First-principles data

YRh5SnP2 (P4/mmm); r²SCAN; mean Bader basin volume (Y) 13.6 Å³; mean Bader basin volume (Rh) 16.2 Å³; mean Bader basin volume (Sn) 15.3 Å³; mean Bader basin volume (P) 14.2 Å³
Ti3SnCN (P-3m1); r²SCAN; interband ε2 (0.5 eV) 76; interband ε2 (0.75 eV) 55; interband ε2 (1 eV) 37; interband ε2 (1.25 eV) 36; interband ε2 (1.5 eV) 22; interband ε2 (2 eV) 18
WS2 (P-6m2); r2SCAN and r2SCAN+rVV10; highest polar longitudinal frequency 439 cm-1
I-42d CuAlTe2(001) on F-43m InAs(100), fit 2; HSE (remark: not checked against measurements); valence offset (film less substrate) 0.40 eV; conduction offset (film less substrate) 2.22 eV
Sr3Ta2VO9 (P-3m1); r2SCAN+U; energy above hull 0.0 meV/atom; density 7.03 g/cm³; formation energy with spin-orbit coupling -3.285 eV/atom
BaTa2V2O11 (R-3m, #166), oxygen-site vacancy (v_{O}), on the 9d position, fractional coordinates 0.5, 0, 0.5; HSE (remark: further charges may be stable; By its imaginary polar vibration the perfect crystal would distort at 0 K, and these numbers are for the undistorted form); transition level above valence band (+2/+1) 3.53 eV; transition level below conduction band (+2/+1) 0.57 eV
LiSi2N3 (P31, #144); GW (G0W0 from r2SCAN); theoretical band gap 7.4 eV [lab value: LiSi2N3 (Cmc21): optical gap = 6.4 eV (the energy of exciton creation, at an unstated temperature, by diffuse reflectance)]
ZnO–HfO2–MgO glass (50 mol% ZnO, 25 mol% HfO2, 25 mol% MgO); r2SCAN+rVV10 (remark: a learned potential made the glass); harmonic heat capacity (100 K) 0.184 J/(g K); harmonic heat capacity (150 K) 0.272 J/(g K); harmonic heat capacity (200 K) 0.339 J/(g K); harmonic heat capacity (250 K) 0.388 J/(g K); harmonic heat capacity (300 K) 0.424 J/(g K); harmonic heat capacity (400 K) 0.467 J/(g K)
Na2H2Te (C2/c, #15); PET-OMat-S (machine-learned potential); shear modulus (Hill average) 7.21 GPa; Young's modulus (Hill average) 19.04 GPa; Poisson's ratio (Hill average) 0.320; longitudinal speed of sound in a polycrystal 3.100 km/s; transverse speed of sound in a polycrystal 1.596 km/s; elastic Debye temperature 194.1 K
Mn3Ir5 (Cmmm, #65); r²SCAN; states at the Fermi level 0.77 per eV per atom
Ti2VO5 (Cmcm); r2SCAN+U; elastic constant (C44) 88.8 GPa; elastic constant (C55) 78.1 GPa; elastic constant (C66) 47.3 GPa
Sr3LaIr8 (R3m, #160); r²SCAN; field gradient Vzz (La) 0.37 ×10²¹ V/m²; field gradient's asymmetry (La) 0.00; quadrupole coupling size (La) 1.85 MHz; highest NQR line (La) 0.397 MHz
Co6Al19 (C2/m, #12); r²SCAN; net magnetic moment 0.0 μB per atom
La4Pt3Te (P63/mmc, #194); r²SCAN; energy of the cheapest swap of two unlike atoms 1.84 eV
CaIn2O4 (Fd-3m, #227); r2SCANh; net magnetic moment 0.0 μB per atom
BaCrSn2Cl8 (P-1, #2); r2SCAN+U+rVV10; energy above hull 84 meV/atom; density 3.36 g/cm³; formation energy with spin-orbit coupling -1.558 eV/atom
NaYS2(0001) (R-3m) with a CdSiAs2(110) (I-42d) overlayer; r2SCAN+rVV10 with HSE06 band edges; valence offset (film less substrate) 0.12 eV; conduction offset (film less substrate) -1.61 eV
LuSH (P-6m2); LDA; formation energy -1.7 eV per atom
TlAuSe (Pnma, #62); optB86b-vdW; formation energy -0.2 eV per atom
Ti3SeCl7 (P3); r2SCAN+U+rVV10; bulk modulus 20 GPa
SrGa2Se4 (Cccm, #66); r2SCAN+rVV10 (remark: without LO-TO splitting); highest zone-center phonon frequency 294 cm⁻¹
BaNb2O6(010) (C2221)/La2Zr2O7(110) (Fd-3m); r2SCAN+rVV10; work of separation 1.42 J/m²; shortest distance across 2.01 Å; interface dipole 1.09 eV
YNbNi10 (Pmmm, #47); r²SCAN; magnetisation 0.25 T; spin polarisation at Fermi level -47 %
LuRuZn2 (I4/mmm, #139); GGA-PBEsol; lowest optical phonon at the zone centre (negative if imaginary) 110.0 cm⁻¹; resistivity from phonons at 300 K (in the basal plane) 13.16 μΩ cm; resistivity from phonons at 300 K (along c) 16.24 μΩ cm; electron-phonon coupling constant λ 0.278; electrons' mean free path at 300 K 9.785 nm